{"formula": "BiRhTe", "sg": "P213", "case": "interstitial H", "xc": "a hydrogen-like model (on r²SCAN+rVV10's band mass)", "remark": "a hydrogen-like estimate", "deepest defect transition level, from the nearer of the VBM and CBM [eV]": 0.01, "donor ionization energy ΔED from the conduction band edge [eV]": 0.01}
{"formula": "Zr5Mo", "sg": "Cmmm, orthorhombic", "xc": "PET-MAD-S 1.6 (machine-learned potential)", "cell volume per atom [A^3/atom]": 22.0}
{"formula": "Tl3PaF7", "sg": "Cm", "xc": "r²SCAN", "energy above the convex hull [meV/atom]": 46, "cohesive energy per atom [eV atom⁻¹]": 4.65, "ρ [g/cc]": 7.19, "spin-orbit-corrected formation energy per atom [eV atom⁻¹]": -2.889}
{"formula": "Ra3In2UO9", "sg": "P-3m1", "xc": "r²SCAN", "m*_DOS (electrons) [m0]": 27, "effective density of states in the conduction band at 300 K [per cm³]": 3.6e+21, "E_CB2 − E_CB1 [eV]": 0.79, "effective mass (holes) [m0]": 2.6, "m*_DOS,h [m0]": 5.1, "NV (300 K) [per cm³]": 2.9e+20}
{"formula": "Ag3NbSe4", "sg": "P-43m", "xc": "HSE06", "ion-clamped dielectric constant": 5.15, "refractive index": 2.27, "Δn": 0.000, "reflectance in the transparent region below the gap": 0.151, "electronic polarizability volume [Å³ per formula unit]": 31.9}
{"formula": "CoRuIr", "sg": "Cmcm", "xc": "r²SCAN", "magnitude of the Co spin magnetic moment with spin-orbit coupling [Bohr magnetons]": 1.94, "magnitude of the Ir spin magnetic moment with spin-orbit coupling [Bohr magnetons]": 0.25}
{"formula": "HgCdTe2 (100) [P-4m2] [zincblende (110)] covered by ZnS (110) [F-43m]", "xc": "r²SCAN+rVV10", "work of separation W_sep [J/m2]": 0.260, "shortest distance across the interface [Å]": 2.64, "interfacial dipole [eV]": 0.410}
{"formula": "C3H7ClOSn", "sg": "P21/c, monoclinic", "xc": "r²SCAN+rVV10", "Vzz(Sn) [×10²¹ V/m²]": -23.8, "Sn-site field-gradient asymmetry parameter": 0.26, "Vzz(O) [×10²¹ V/m²]": 13.4, "O-site field-gradient asymmetry parameter": 0.92, "unsigned quadrupole coupling constant (QCC) of O [MHz]": 8.31, "highest O NQR frequency [MHz]": 2.23}
{"formula": "Sc3MnC3", "sg": "Cmcm, orthorhombic", "xc": "r²SCAN", "ρ [g/cc]": 4.07}
{"formula": "Ni2GaSeS2", "sg": "P1, triclinic", "xc": "r²SCAN", "electron effective mass at 6° from [01−1] [m0]": 1.4, "electron effective mass at 17° from [1−10] [m0]": 5.4, "electron effective mass at 8° from [101] [m0]": 7.2}
{"formula": "ScNi3Si2", "sg": "P6/mmm, hexagonal", "xc": "r²SCAN", "second-order elastic constant C11 [GPa]": 286, "second-order elastic constant C12 [GPa]": 95.4, "second-order elastic constant C13 [GPa]": 114, "second-order elastic constant C33 [GPa]": 396, "second-order elastic constant C44 [GPa]": 98.9}
{"formula": "SrCaPdSi3", "sg": "Fmmm, orthorhombic", "xc": "r²SCAN", "unsigned quadrupole coupling constant (QCC) of Ca [MHz]": 0.749, "highest Ca NQR frequency [MHz]": 0.149, "Vzz(Pd) [×10²¹ V/m²]": 15.2, "Pd-site field-gradient asymmetry parameter": 0.02, "unsigned quadrupole coupling constant (QCC) of Pd [MHz]": 243, "highest Pd NQR frequency [MHz]": 72.9}
{"formula": "BaPbF6", "sg": "R-3m, rhombohedral", "xc": "PET-MAD-S 1.6 (machine-learned potential)", "cell volume per atom [A^3/atom]": 15.9, "experimental value": "volume = 15.08 Å³/atom (diffraction)"}
{"formula": "Pt2Ag5Au4", "sg": "P2/m, monoclinic", "xc": "r²SCAN", "optical dielectric constant (real part, 633 nm)": -9.6, "imaginary part of the dielectric function at 633 nm": 17}
{"formula": "TlCr(SO4)2", "sg": "C2/m", "xc": "HSE06", "calculated band gap [eV]": 4.89}
{"formula": "Sc3Ag2Ga", "sg": "P4/mmm", "xc": "r²SCAN", "second-order elastic constant C11 [GPa]": 115, "second-order elastic constant C12 [GPa]": 72.2, "second-order elastic constant C13 [GPa]": 75.1, "second-order elastic constant C33 [GPa]": 119, "second-order elastic constant C44 [GPa]": 58.1, "second-order elastic constant C66 [GPa]": 54.3}